Simulation summary

crystal & space group & case & theory & remark & result & expt. \\
\hline
sodium orthosilicate & P-1 & conduction-band electrons & HSE06 + SOC & - & maximum S²σ/τ at 300 K 2.9 ×10¹⁰ W/(m K² s); maximum S²σ/τ at 600 K 8.0 ×10¹⁰ W/(m K² s); maximum S²σ/τ at 900 K 14 ×10¹⁰ W/(m K² s) & - \\
TbNiGa & Pnma & - & DFT-r2SCAN & - & distance between the nearest nickel and gallium atoms 2.49 Å; distance between the nearest terbium and nickel atoms 2.81 Å & - \\
Rh$_{2}$Si & Pnma & - & DFT-r2SCAN & - & Rh RMS displacement per axis at 298 K 0.066 Å; Si RMS displacement per axis at 298 K 0.074 Å & - \\
ReSiZr(11-21) slab & P-62m & - & the study of adsorption in HSE06+D4 (starting from r2SCAN's structures) & on one of two sides that nearly tie & H adsorption energy (HSE06+D4) -1.59 eV & - \\
Cu2InGaTe4 & I-4 & - & DD-r2SCANH with spin-orbit coupling & - & calculated E$_{g}$ 0.8 eV & Cu2InGaTe4 (alloy, I-42d): band gap 1.27 eV (film, optical absorption) \\
Ge$_{4}$HfS$_{6}$(11-20) slab & R3c & - & r2SCAN+rVV10 & - & surface energy σ 0.1 J/m2 & - \\
palladium(II) selenide(121) slab & P4$_{2}$/m & outermost layer Se, subsurface Se and Pd & DFT-r2SCAN & - & surface energy σ 0.7 J/m2 & - \\
CdC$_{4}$N$_{2}$H$_{4}$Cl$_{2}$ & C2/m & point defect $\mathrm{V_{Cl}}$ & r2SCAN+rVV10 with HSE06 band edges & further charges may be stable & unpaired electron count at charge +1 0.00; unpaired electron count at charge 0 1 & - \\
Rb2In2(Te4O10)(TeO3)2 & P-1 & Te on In's site, site 1f at 0.5 0 0.5 & DFT-HSE06 & - & (+1/+3) CTL above the VBM 1.36 eV; (+1/+3) CTL below the CBM 2.95 eV & - \\
CdSn2S3 & Imm2 & neutral Cd interstitial, 30-atom cell & rVV10 & - & electronic DOS in a window of about ±0.4 eV centered on the Fermi energy 0.082 states/eV per atom & - \\
Ge$_{3}$Ru$_{2}$Y & Cmcm & - & DFT-r2SCAN & - & interband contribution to ε$_{2}$ at 0.5 eV 52; interband contribution to ε$_{2}$ at 0.75 eV 31; interband contribution to ε$_{2}$ at 1 eV 19; interband contribution to ε$_{2}$ at 1.25 eV 20; interband contribution to ε$_{2}$ at 1.5 eV 20; interband contribution to ε$_{2}$ at 2 eV 15 & - \\
AuSbTe & C2/c & - & r2SCAN+rVV10 & - & hydrostatic pressure coefficient of the energy gap -168 meV/GPa; calculated volume deformation potential of the band gap a$_{V}$ 5.84 eV; calculated dE_g^dir/d ln V 1.82 eV; bulk modulus (K) 34.7 GPa & - \\
RbSe$_{2}$Tb & R-3m & - & DFT-HSE06 & 4f levels left out & calculated E$_{g}$ 2.7 eV & - \\
HfZr2VN4 & Cm & +1.5% uniaxial strain along [100] & DFT-HSE06 & - & electronic DOS in a window of about ±0.4 eV centered on the Fermi energy 0.187 states/eV per atom; largest local spin magnetic moment μ$_{spin}$ 1.909 Bohr magnetons & - \\
ZnO(000-1) covered by VPd$_{3}$ & - & - & DFT-r2SCAN & - & interface energy 0.84 J/m2 & - \\
SnTiZn$_{2}$ & P4/mmm & - & LAK & - & cell volume per atom 17 Å³ per atom & - \\
Ca$_{2}$IrSi$_{2}$ & C2/m & - & DFT-r2SCAN & - & ⟨ε$_{2}$^inter⟩ (800–2500 nm) 17 & - \\
ordered AlSb$_{0.5}$As$_{0.5}$ & P-4m2 & - & r2SCAN+rVV10 & - & bulk modulus 66 GPa & - \\
KOH·H$_{2}$O & P2$_{1}$/c & - & DFT-HSE06 & - & calculated E$_{g}$ 6.3 eV & - \\
F$_{6}$FeRh & P-31c & - & r2SCAN + SOC & - & local orbital moment on Rh for spin quantisation along the c axis 0.012 Bohr magnetons; orbital moment μ$_{L}$ of Rh with magnetisation parallel to [1 −1 0] 0.018 Bohr magnetons & - \\
monoclinic thallium gallium disulfide & C2/c & - & r2SCAN+rVV10 & - & electron effective mass along a direction 4° from the reciprocal axis c* 0.38 m₀; electron effective mass perpendicular to that direction 0.43 m₀ & - \\
anatase TiO2 & I41/amd & - & DFT-PBEsol & - & calculated E$_{g}$ 2.1 eV & band gap 3.2 eV (anatase, bulk) \\
Rh3InSn & R-3m & - & DFT-r2SCAN & - & magnetic moment per atom 0.0 Bohr magnetons per atom & - \\
tetragonal indium monotelluride & I4/mcm & (100) in-plane biaxial strain of -0.8% & DFT-HSE06 & - & calculated E$_{g}$ 0.3 eV & unstrained InTe (tetragonal TlSe-type, I4/mcm): band gap 0.4 eV (77 K, scanning tunnelling spectroscopy) \\